Calculations on Zr2WSe7 (P1) with r2SCAN+rVV10 yield a volume of 24.4 Å³ per atom.
Calculations on Ca₃Pd₂ (R3̄, rhombohedral) with r2SCAN meta-GGA yield a formation energy of -0.62 eV per atom.
Calculations on La₄MgGa (Pm, monoclinic) with r2SCAN meta-GGA yield a plasma frequency of 2.52 eV, a rms Fermi velocity of 2.89 ×10⁵ m/s, a resistivity times mean free path of 24.7 ×10⁻¹⁶ Ω m², a lowest plasma frequency of 2.04 eV, a highest plasma frequency of 2.98 eV and a resistivity times mean free path along best axis of 18.2 ×10⁻¹⁶ Ω m².
Calculations on TlHHfF₆ (P1, triclinic) with DFT (PBEsol) yield a formation energy of -2.83 eV per atom.
With GW (G₀W₀@r2SCAN), we obtain for LaTiTaO₆ (P3̄1c, trigonal) a calculated smallest direct gap of 5.632 eV.
Calculations on the Mn₂FeRh₄Sn(001) surface (Pmmn, orthorhombic) with r2SCAN meta-GGA yield a work function of 4.58 eV.
With r2SCAN meta-GGA, we obtain for NaZnAl₂N₃ (Pnnm, orthorhombic) a formation energy of -0.95 eV per atom.
Calculations on KPaAs₂ (R3̄m, rhombohedral) with r2SCAN+rVV10 yield a distance to the next valence band of 0.18 eV.
With r2SCAN meta-GGA, we obtain for Ca₆Ag₂Zn (Fmmm, orthorhombic) an interband ε2 (3 eV) of 2.7 and an interband ε2 (5 eV) of 3.4.
With rev-vdW-DF2, we obtain for tolbachite (cupric chloride) a lattice constant a of 6.945 Å, a lattice constant b of 3.300 Å, a lattice constant c of 6.669 Å and a cell angle β of 121.32 degrees. As measured, it has a = 6.904, b = 3.3, c = 6.824 Å (298 K, powder X-ray diffraction, on the paper's own axes).
With r2SCAN+rVV10, we obtain for the YBi₃S₆(101̄0) surface (R3̄, rhombohedral) a surface energy of 0.44 J/m².
Calculations on Sr2MnSb2 (Pnma) with r2SCAN+rVV10 yield an electron density of states mass of 1.9 m_e, an effective density of conduction states at 300 K of 6.6e+19 per cm³, a distance to the next conduction band of its spin of 0.00 eV, a hole mass of 1.2 m_e, a hole density of states mass of 1.4 m_e and an effective density of valence states at 300 K of 4.3e+19 per cm³.